| crystal | space group | case | functional | remark | result | experiment |
|---|---|---|---|---|---|---|
| Cu2MnIn | No. 225 | - | SCAN | - | local spin moment on Mn 3.99 Bohr magnetons | - |
| niobium dioxide (NbO2) | No. 12 | - | HSE06 with spin–orbit coupling | - | thermoelectric power of the undoped crystal at 300 K -131 μV/K; thermoelectric power of the undoped crystal at 600 K -130 μV/K; thermoelectric power of the undoped crystal at 900 K -131 μV/K | - |
| Mg3Cu2Ga4 | No. 12 | - | r²SCAN | - | bulk resistivity times mean free path along the axis where the product is largest 16.7 ×10⁻¹⁶ Ω m² | - |
| KCl(100) [Fm-3m]/K2UO4(001) [I4/mmm] heterojunction | - | - | r2SCAN+rVV10 with HSE06 band edges | - | barrier height for holes going from KCl to K2UO4 -1.41 eV; barrier height for electrons going from K2UO4 to KCl 1.90 eV | - |
| Ga2In2P3As | Cmm2 | - | r²SCAN | - | volume per atom 24 Å³ per atom | - |
| Sr3AlO4F | No. 140 | - | r²SCAN | - | energy separation ΔE to the next valence band 0.00 eV | - |
| samarium oxyfluoride (SmOF) | No. 166 | - | r²SCAN | - | avg. on-site spring constant k of Sm 234 N/m; avg. on-site spring constant k of O 176 N/m; avg. on-site spring constant k of F 92 N/m | - |
| BaMoAgP3 | No. 1 | spin polarization neglected | r²SCAN | - | volume per atom 22 Å³ per atom | - |
| P212121 ZnO2H2(010) on P-3m1 HfS2(0001) | - | - | r2SCAN+rVV10 with HSE06 band edges | - | barrier height for holes going from ZnO2H2 to HfS2 -0.59 eV; barrier height for electrons going from HfS2 to ZnO2H2 2.48 eV | - |
| Ba3SbBO3 | No. 194 | evaluated at temperature T = 600 K | r2SCAN+rVV10 | - | median phonon mean free path for heat conduction 12 nm; median group velocity of heat-carrying phonons 2.1 km/s; κ-weighted median phonon relaxation time 5.3 ps | - |
| Na2PuAgSb2 | No. 26 | - | r2SCAN+rVV10 | - | zz component of the Ag electric-field-gradient tensor in its principal axis system 4.60 ×10²¹ V/m²; ηQ(Ag) 0.93 | - |
| K2ZnSn | No. 63 | - | HSE06 | - | theoretical band gap 0.6 eV | - |
| BaAs2Bi | No. 12 | - | MACE-MPA-0 (machine-learned potential) | - | GH 10.85 GPa; VRH Young's modulus 29.24 GPa; Poisson's ratio νH in the Hill approximation 0.348; longitudinal wave velocity of the polycrystalline aggregate 2.681 km/s; polycrystalline shear wave velocity 1.295 km/s; θD from the mean sound velocity 136.7 K | - |
| LaTa3O9 | No. 62 | - | r²SCAN | - | volume per atom 12 Å³ per atom | volume 12.11 Å³/atom (diffraction) |
| Cu2Al2Te3S | No. 5 | evaluated at temperature T = 600 K | r2SCAN+rVV10 | - | lattice contribution to the thermal conductivity parallel to a 3.6 W/m-K; LTC along the b-axis 3.1 W/m-K; κ_lat (c axis) 3.5 W/m-K | - |
| Fr2EuInI6 | Fm-3m | - | r2SCAN+rVV10 | - | volume per atom 48 Å³ per atom | - |
| Zr5NiSb3 | No. 193 | (0001)-oriented surface, top layer ZrNi (out of Zr2Ni), then Zr3Sb3 | r²SCAN | - | WF 3.4 eV | - |
| K2CuIn3Se6 | C2/c | - | r2SCAN+rVV10 | - | zz component of the Cu electric-field-gradient tensor in its principal axis system 0.68 ×10²¹ V/m²; ηQ(Cu) 0.75; Cu quadrupolar coupling magnitude 3.60 MHz; highest ν_NQR(Cu) 1.96 MHz | - |
| MgZnSe4 | P21/c | - | r2SCAN+rVV10 | - | crystallographic density Dx 5.24 g/cc; decomposition energy ΔEd (compound minus competing phases) 57 meV atom⁻¹; atomization energy per atom 3.11 eV per atom | - |
| Fe3Pt3Cu2 | No. 71 | - | r²SCAN | - | average volume of iron atoms by Bader partitioning 10.2 Å³; average volume of platinum atoms by Bader partitioning 17.9 Å³; average volume of copper atoms by Bader partitioning 11.3 Å³ | - |
| Y2AsSe | No. 166 | - | r²SCAN | - | volume per atom 24 Å³ per atom | - |
| TaFeRu2 | Fm-3m | - | r²SCAN | - | magnitude of the Fe spin magnetic moment with spin-orbit coupling 3.48 Bohr magnetons; magnitude of the Ru spin magnetic moment with spin-orbit coupling 0.70 Bohr magnetons; total spin moment M_spin with spin–orbit coupling (SOC) 4.75 μB per formula unit | - |
| ζ-vanadia | No. 12 | - | r2SCAN with spin–orbit coupling | The holes are so heavy that they may hop rather than move in bands, which the calculation assumes | ni(900 K) 1.2e+16 cm⁻³ | - |
| BiGa2AlO6 | No. 15 | - | r²SCAN | - | electron density-of-states effective mass 2.0 m_e; electron effective density of states (Nc) at 300 K 6.9e+19 cm⁻³; energy offset of the second conduction band from the first 0.63 eV; hole effective mass mh* 1.6 m_e; valence-band density-of-states effective mass 2.2 m_e; hole effective density of states (Nv) at 300 K 8.3e+19 cm⁻³ | - |